| crystal | symmetry | system | method | remark | result | experiment |
|---|---|---|---|---|---|---|
| CsI11Nb6 | P6322, hexagonal | - | r2SCAN+rVV10 | - | computed minimum vertical gap between the valence and conduction bands 0.68 eV; computed E_gap with SO coupling 0.61 eV | - |
| CaNa2Nb2O8Ta2 | Amm2, orthorhombic | - | HSE06 | - | computed minimum vertical gap between the valence and conduction bands 2.44 eV; crystallographic density D_x 7.28 g/cm^3; decomposition energy (negative if stable) 50 meV per atom | - |
| I4KY | C2/m, monoclinic | - | r2SCAN+rVV10 | - | computed minimum vertical gap between the valence and conduction bands 2.62 eV; computed E_gap with SO coupling 2.28 eV | - |
| RbTlPb2F6 | Amm2 | - | HSE06 | - | computed minimum vertical gap between the valence and conduction bands 4.78 eV; computed E_gap with SO coupling 4.01 eV; computed smallest direct gap including spin–orbit coupling (SOC) 4.56 eV | - |
| GeHfTe3 | Pnma, orthorhombic | - | HSE06 | - | computed minimum vertical gap between the valence and conduction bands 0.55 eV; computed E_gap with SO coupling 0.35 eV; computed smallest direct gap including spin–orbit coupling (SOC) 0.35 eV | - |
| C7H12N2O2 | P-1 | - | HSE06 | - | computed minimum vertical gap between the valence and conduction bands 6.27 eV; computed E_gap with SO coupling 6.14 eV | - |
| AmINa2O6 | R-3, rhombohedral | - | HSE06 | - | computed minimum vertical gap between the valence and conduction bands 2.72 eV | - |
| Pb3FeF9·H2O | P-1 | - | HSE06 | - | computed minimum vertical gap between the valence and conduction bands 4.15 eV; computed E_gap with SO coupling 4.08 eV | - |
| pyrite-type manganese diselenide | - | - | HSE06 | - | computed minimum vertical gap between the valence and conduction bands 1.87 eV | - |
| NSTa | R-3m, rhombohedral | - | HSE06 | - | computed minimum vertical gap between the valence and conduction bands 1.53 eV; computed E_gap with SO coupling 1.42 eV; computed smallest direct gap including spin–orbit coupling (SOC) 1.42 eV | - |
| Al2NbVTe6 | P3m1 | - | r2SCAN+rVV10 | - | computed minimum vertical gap between the valence and conduction bands 0.15 eV | - |
| Li5S4Y | Immm, orthorhombic | - | r2SCAN | - | computed minimum vertical gap between the valence and conduction bands 2.92 eV | - |
| BaSe4Sm2 | Pnma, orthorhombic | - | HSE06 | 4f levels left out | computed minimum vertical gap between the valence and conduction bands 2.07 eV | - |
| hexaindium heptasulfide | P21/m, monoclinic | structure relaxed at the r²SCAN level | LAK | - | computed minimum vertical gap between the valence and conduction bands 0.68 eV | band gap 0.93 eV (optical band-edge spectroscopy) |
| CdSeTeZn | P3m1, trigonal | - | HSE06 | - | computed minimum vertical gap between the valence and conduction bands 0.78 eV; computed E_gap with SO coupling 0.48 eV; computed smallest direct gap including spin–orbit coupling (SOC) 0.48 eV | - |
| CH5N5O6PbS | P-1, triclinic | - | HSE06 | - | computed minimum vertical gap between the valence and conduction bands 4.12 eV; computed E_gap with SO coupling 3.97 eV; computed smallest direct gap including spin–orbit coupling (SOC) 4.10 eV | - |
| O7Pt2Sc2 | Fd-3m, cubic | - | HSE06 | - | computed minimum vertical gap between the valence and conduction bands 4.06 eV; computed E_gap with SO coupling 3.49 eV; computed smallest direct gap including spin–orbit coupling (SOC) 3.85 eV | - |
| GaK3Te3 | P21/c, monoclinic | - | HSE06 | - | computed minimum vertical gap between the valence and conduction bands 2.35 eV; computed E_gap with SO coupling 2.15 eV; computed smallest direct gap including spin–orbit coupling (SOC) 2.15 eV | - |
| La2HfO5 | C2/c | - | HSE06 | - | computed minimum vertical gap between the valence and conduction bands 4.90 eV; computed E_gap with SO coupling 4.85 eV; computed smallest direct gap including spin–orbit coupling (SOC) 4.88 eV | - |
| InO3Ta | C2/m, monoclinic | - | HSE06 | - | computed minimum vertical gap between the valence and conduction bands 2.56 eV; crystallographic density D_x 6.52 g/cm^3; decomposition energy (negative if stable) 73 meV per atom | - |
| 2H-gadolinium(II) iodide | - | - | r2SCAN+rVV10 | - | computed minimum vertical gap between the valence and conduction bands 0.77 eV; computed E_gap with SO coupling 0.63 eV | - |
| Pd3Se4Tl2 | Fmmm, orthorhombic | - | r2SCAN | - | computed minimum vertical gap between the valence and conduction bands 0.59 eV | - |
| AsBiMgO5 | P-1, triclinic | - | GW (G₀W₀@r2SCAN) | - | computed minimum vertical gap between the valence and conduction bands 5.89 eV; Z_VBM 0.79; spectral weight of the quasiparticle peak at the CBM 0.83; computed E_gap with SO coupling 5.44 eV; computed smallest direct gap including spin–orbit coupling (SOC) 5.60 eV | - |
| CrMn3Ni2O24P6 | P1, triclinic | - | HSE06 | - | computed minimum vertical gap between the valence and conduction bands 2.11 eV | - |